At the DFT-LDA level, C3H6N8 (P-1) (at 0.5 GPa) shows a computed min. direct gap of 3.927 eV. At the rVV10 level, orthorhombic boron monosulfide (Fmm2) shows a computed min. direct gap of 3.112 eV. According to HSE06+D3, monoclinic ordered Hf0.5Zr0.5S2 (P2/m) (under uniaxial strain of -2% in the [010] direction) has a computed min. direct gap of 1.664 eV, an E(ε) − E(0) of 4.188 meV per atom and a tension-positive uniaxial stress of -2.844 GPa. At the HSEsol level, cubic cesium vanadium bromide CsVBr6 (F-43m) shows a computed min. direct gap of 1.437 eV and a median optical transition energy of 3.792 eV. At the hybrid DFT (HSE06) level, monoclinic barium bismuth oxide Ba2Bi2O5 (P2_1/c) (under 1.5 GPa) shows a computed min. direct gap of 2.971 eV. According to PBEsol+D3(BJ), monoclinic magnesium zinc tin arsenide MgZnSn2As4 (Pc) has a computed min. direct gap of 0.318 eV. At the AM05 level, monoclinic B2Cu2S2SeTe (C2) shows a computed min. direct gap of 1.185 eV. At the WC level, tetragonal CsGeN (P4/nmm) shows a computed min. direct gap of 2.507 eV. At the hybrid DFT (HSE06) level, Ge3Si6C (Imm2) shows a computed min. direct gap of 0.593 eV. As measured, Cu2ZnSiS4 (wurtz-stannite, Pmn21) has a smallest direct gap of 3.48 eV (single crystal, E parallel to c, extrapolated to 0 K, piezoreflectance). According to DFT (r2SCAN), wurtzite-kesterite CZSiS has a computed min. direct gap of 2.170 eV. According to DD-RSH-CAM, N2O (Pnma) (at 4 GPa) has a computed min. direct gap of 10.45 eV. At the DFT-LDA level, K3HF2 (Immm) shows a computed min. direct gap of 4.397 eV. According to sX-LDA, rhombohedral lead zinc telluride PbZnTe2 (R3m) has a computed min. direct gap of 1.091 eV and a harmonic mean of the directional hole effective masses of 0.408 mₑ. According to hybrid DFT (HSE06), tetragonal intermetallic CsIn3 (I-4m2) (under uniaxial strain of -1.5% in the [001] direction) has a computed min. direct gap of 0.433 eV, an E(ε) − E(0) of 1.473 meV per atom and a tension-positive uniaxial stress of -0.832 GPa. According to DFT (PBEsol), orthorhombic BeS2TeZn2 (Imm2) has a computed min. direct gap of 1.409 eV. According to r2SCAN+rVV10, Hf2TiSe6 (R-3) (-1.5% biaxial strain in the (0001) plane) (remark: doubtful: the gap is so narrow that the bands may be crossed or inverted) has a computed min. direct gap of 0.761 eV. According to hybrid DFT (HSE06), trigonal AlSbSi (P-3m1) (remark: doubtful) has a computed min. direct gap of 0.272 eV. Experimentally, unstrained GaInO3 (β-Ga2O3 type, C2/m) has a band gap of 3.3 eV (approximate). At the DD-r2SCANH level, GaInO3 II (-2.25% strain along the [11-20] axis, no transverse cell relaxation) shows a computed min. direct gap of 4.830 eV. According to HSE06+D3(BJ), a sheet of Mo2S2SeTe (Pm) (3 layers) has a computed min. direct gap of 0.603 eV. According to GW (G0W0 from r2SCAN), PtO2 (P63mc) (-1% biaxial strain in the (0001) plane) has a computed min. direct gap of 3.365 eV. According to evGW0@r2SCAN, monoclinic ordered Sc0.6Ga0.4N (C2/m) has a computed min. direct gap of 2.831 eV. According to revPBE0, rhombohedral Be4Mg3Se2Te5 (R3m) has a computed min. direct gap of 3.196 eV. In the lab, unstrained MgWO4 (wolframite, monoclinic, P2/c) shows a band gap of 4.06 eV. According to hybrid DFT (HSE06), monoclinic magnesium wolframate ((001) plane strained biaxially by -0.8%) has a computed min. direct gap of 4.954 eV. At the DD-PBE0 level, orthorhombic ordered Hf0.5Ti0.5O2 (Cmmm) shows a computed min. direct gap of 3.783 eV. At the rev-vdW-DF2 level, a 2D form of Bi2Po2S (parallel-stacked bilayer, Po on top of S) shows a computed min. direct gap of 0.553 eV. At the hybrid DFT (HSE06) level, trigonal intermetallic CaMg2Bi2 (P-3m1) shows a computed min. direct gap of 1.073 eV. According to GW (G0W0 from r2SCAN), trigonal HfSSe (P3m1) has a computed min. direct gap of 2.720 eV. At the HSE12 level, orthorhombic Freon 13 (Cmc2_1) (under 4 GPa) shows a computed min. direct gap of 9.307 eV. At the HSE06+D3 level, HfSnS4 (C2/m) (-3% biaxial strain in the (100) plane) shows a computed min. direct gap of 1.936 eV, an E(ε) − E(0) of 22.25 meV per atom and an average in-plane stress (σxx + σyy)/2 (tensile > 0) of -5.245 GPa. At the hybrid DFT (HSE06) level, stannite-type CdCu2GeTe4 shows a computed min. direct gap of 0.683 eV. At the DFT (r2SCAN) level, a 2D form of HfS2Se2Sn (remark: doubtful: the gap is so narrow that the bands may be crossed or inverted) shows a computed min. direct gap of 0.597 eV. At the HISS+SOC level, tetragonal Br2O6Sb4Sr (I4/mmm) ((001) plane strained biaxially by -1.5%) shows a computed min. direct gap of 2.127 eV.